Calculated properties

r2SCAN gives Y3NiPd2In3 in P-62m an E_hull of 0.0 meV per atom, a cohesive energy (E_coh) of 4.40 eV/atom, a D(EF) of 0.87 per eV per atom, a γ_band of 18.36 mJ/(mol K²) and a density of 7.71 g/cm³.
r2SCAN gives Ba₂Pd₃Ga in No. 63 an E_hull of 83 meV per atom, a cohesive energy (E_coh) of 3.80 eV/atom, a D(EF) of 0.36 per eV per atom, a γ_band of 5.04 mJ/(mol K²) and a density of 6.99 g/cm³.
r2SCAN predicts that Sr₂Pd₆GaSn in No. 12 has an E_hull of 79 meV per atom, a cohesive energy (E_coh) of 4.05 eV/atom, a D(EF) of 0.33 per eV per atom, a γ_band of 7.8 mJ/(mol K²), a density of 7.64 g/cm³ and an E_form (SOC) of -0.617 eV/atom.
r2SCAN predicts that C15 CaNi₂ has an E_hull of 0.0 meV per atom, a cohesive energy (E_coh) of 3.92 eV/atom, a D(EF) of 0.74 per eV per atom, a γ_band of 5.22 mJ/(mol K²) and a density of 5.80 g/cm³. As measured, it has a Sommerfeld coefficient of 18 mJ/(mol K²) (by relaxation calorimetry, on a single crystal).
r2SCAN predicts that PrAlSi₂ in No. 164 has an E_hull of 27 meV per atom, a D(EF) of 0.26 per eV per atom, a γ_band of 2.44 mJ/(mol K²) and a density of 4.39 g/cm³.
r2SCAN gives Ca₂GeSi in No. 11 an E_hull of 6 meV per atom, a cohesive energy (E_coh) of 3.86 eV/atom, a D(EF) of 0.36 per eV per atom, a γ_band of 3.40 mJ/(mol K²) and a density of 3.11 g/cm³.
r2SCAN gives BaCuIn₄ in No. 51 an E_hull of 111 meV per atom, a cohesive energy (E_coh) of 2.90 eV/atom, a D(EF) of 0.33 per eV per atom, a γ_band of 4.62 mJ/(mol K²) and a density of 6.86 g/cm³.
r2SCAN gives Mg₃Au₄Zn₄ in No. 71 an E_hull of 62 meV per atom, a cohesive energy (E_coh) of 2.59 eV/atom, a D(EF) of 0.32 per eV per atom, a γ_band of 8.2 mJ/(mol K²), a density of 9.60 g/cm³ and an E_form (SOC) of -0.353 eV/atom.
r2SCAN gives Ca2Ru2Ga3 in C2/m an E_hull of 53 meV per atom, a cohesive energy (E_coh) of 4.01 eV/atom, a D(EF) of 0.50 per eV per atom, a γ_band of 8.33 mJ/(mol K²) and a density of 5.93 g/cm³.
r2SCAN predicts that BaSr₅Ca₆ in No. 71 has an E_hull of 33 meV per atom, a cohesive energy (E_coh) of 1.93 eV/atom, a D(EF) of 1.14 per eV per atom, a γ_band of 32.4 mJ/(mol K²) and a density of 2.24 g/cm³.
r2SCAN gives V₂Ir₅Pt in No. 38 an E_hull of 25 meV per atom, a cohesive energy (E_coh) of 6.85 eV/atom, a D(EF) of 0.51 per eV per atom, a γ_band of 9.68 mJ/(mol K²), a density of 18.8 g/cm³ and an E_form (SOC) of -0.518 eV/atom.
r2SCAN gives Sc₃Au₄Ge₂Si₂ in No. 71 an E_hull of 80 meV per atom, a cohesive energy (E_coh) of 4.49 eV/atom, a D(EF) of 0.21 per eV per atom, a γ_band of 5.5 mJ/(mol K²), a density of 9.48 g/cm³ and an E_form (SOC) of -0.619 eV/atom.
r2SCAN predicts that ScNi₄Pt in No. 216 has an E_hull of 18 meV per atom, a cohesive energy (E_coh) of 5.16 eV/atom, a D(EF) of 0.96 per eV per atom, a γ_band of 13.56 mJ/(mol K²), a density of 10.43 g/cm³ and an E_form (SOC) of -0.432 eV/atom.
r2SCAN gives PrTi₂Al₂₀ in No. 227 an E_hull of 1 meV per atom, a D(EF) of 0.31 per eV per atom, a γ_band of 16.8 mJ/(mol K²) and a density of 3.29 g/cm³. Experimentally, it has a Sommerfeld coefficient of 100 mJ/(mol K²) (approximate, 4f part from C/T between 2 and 10 K, above quadrupole ordering, relaxation calorimetry).
r2SCAN gives TiMo₃Fe₈ in No. 156 an E_hull of 130 meV per atom, a cohesive energy (E_coh) of 4.84 eV/atom, a D(EF) of 0.71 per eV per atom, a γ_band of 19.9 mJ/(mol K²) and a density of 8.26 g/cm³.
r2SCAN predicts that Mg₃Ti₂Al₁₈ in No. 227 has an E_hull of 0.0 meV per atom, a cohesive energy (E_coh) of 3.61 eV/atom, a D(EF) of 0.34 per eV per atom, a γ_band of 18.2 mJ/(mol K²) and a density of 2.76 g/cm³.
r2SCAN predicts that YZrFe8B2 in P6/mmm has an E_hull of 104 meV per atom, a cohesive energy (E_coh) of 5.13 eV/atom, a D(EF) of 0.52 per eV per atom, a γ_band of 14.6 mJ/(mol K²) and a density of 7.06 g/cm³.
r2SCAN+rVV10 gives Ba₂Cu₂Ga in No. 166 an E_hull of 29 meV per atom, a cohesive energy (E_coh) of 3.33 eV/atom, a D(EF) of 0.57 per eV per atom, a γ_band of 6.75 mJ/(mol K²) and a density of 5.24 g/cm³.
r2SCAN predicts that Sc₄GeC₂Sb in No. 187 has an E_hull of 18 meV per atom, a cohesive energy (E_coh) of 5.53 eV/atom, a D(EF) of 0.30 per eV per atom, a γ_band of 5.68 mJ/(mol K²), a density of 4.77 g/cm³ and an E_form (SOC) of -0.813 eV/atom.
r2SCAN+rVV10 gives Mn2Te3Se in Pm an E_hull of 42 meV per atom, a cohesive energy (E_coh) of 3.33 eV/atom, a D(EF) of 0.41 per eV per atom, a γ_band of 5.76 mJ/(mol K²), a density of 6.35 g/cm³ and an E_form (SOC) of -0.476 eV/atom.
r2SCAN gives YAuAl4 in Cmcm an E_hull of 72 meV per atom, a cohesive energy (E_coh) of 4.13 eV/atom, a D(EF) of 0.27 per eV per atom, a γ_band of 3.78 mJ/(mol K²), a density of 5.82 g/cm³ and an E_form (SOC) of -0.495 eV/atom.
r2SCAN predicts that ScMnCuSi₂ in No. 119 has an E_hull of 63 meV per atom, a cohesive energy (E_coh) of 4.61 eV/atom, a D(EF) of 0.50 per eV per atom, a γ_band of 5.85 mJ/(mol K²) and a density of 4.84 g/cm³.
r2SCAN gives Cr₂C in No. 60 an E_hull of 5 meV per atom, a cohesive energy (E_coh) of 4.86 eV/atom, a D(EF) of 0.49 per eV per atom, a γ_band of 3.45 mJ/(mol K²) and a density of 6.08 g/cm³.
r2SCAN predicts that Sr₂RuNbO₆ in No. 123 has an E_hull of 44 meV per atom, a cohesive energy (E_coh) of 5.99 eV/atom, a D(EF) of 0.17 per eV per atom, a γ_band of 4.0 mJ/(mol K²) and a density of 6.08 g/cm³.
r2SCAN predicts that ScHfN2 in P63/mmc has an E_hull of 81 meV per atom, a cohesive energy (E_coh) of 7.02 eV/atom, a D(EF) of 0.26 per eV per atom, a γ_band of 2.48 mJ/(mol K²), a density of 9.03 g/cm³ and an E_form (SOC) of -2.027 eV/atom.
r2SCAN+rVV10 predicts that La₃GaO in No. 12 has an E_hull of 69 meV per atom, a cohesive energy (E_coh) of 5.20 eV/atom, a D(EF) of 0.42 per eV per atom, a γ_band of 4.95 mJ/(mol K²) and a density of 5.75 g/cm³.
r2SCAN predicts that MoFeRh₆ in No. 123 has an E_hull of 10 meV per atom, a cohesive energy (E_coh) of 5.56 eV/atom, a D(EF) of 0.65 per eV per atom, a γ_band of 12.24 mJ/(mol K²) and a density of 11.59 g/cm³.
r2SCAN gives BaPd2SnAs in P4/nmm an E_hull of 43 meV per atom, a cohesive energy (E_coh) of 4.07 eV/atom, a D(EF) of 0.51 per eV per atom, a γ_band of 6.00 mJ/(mol K²), a density of 8.03 g/cm³ and an E_form (SOC) of -0.797 eV/atom.
r2SCAN predicts that Sr₂MgGa₄Al₃ in No. 115 has an E_hull of 23 meV per atom, a cohesive energy (E_coh) of 3.16 eV/atom, a D(EF) of 0.22 per eV per atom, a γ_band of 5.3 mJ/(mol K²) and a density of 4.26 g/cm³.
r2SCAN gives Pd₅Bi₄ in No. 12 an E_hull of 73 meV per atom, a cohesive energy (E_coh) of 3.51 eV/atom, a D(EF) of 0.46 per eV per atom, a γ_band of 9.72 mJ/(mol K²), a density of 12.12 g/cm³ and an E_form (SOC) of -0.153 eV/atom.
r2SCAN gives HfZrTiPd4As4 in Pm an E_hull of 29 meV per atom, a cohesive energy (E_coh) of 4.88 eV/atom, a D(EF) of 0.13 per eV per atom, a γ_band of 3.3 mJ/(mol K²), a density of 8.90 g/cm³ and an E_form (SOC) of -0.821 eV/atom.
r2SCAN predicts that Au4GeBi in F-43m has an E_hull of 171 meV per atom, a cohesive energy (E_coh) of 3.14 eV/atom, a D(EF) of 0.39 per eV per atom, a γ_band of 5.52 mJ/(mol K²), a density of 14.38 g/cm³ and an E_form (SOC) of 0.189 eV/atom.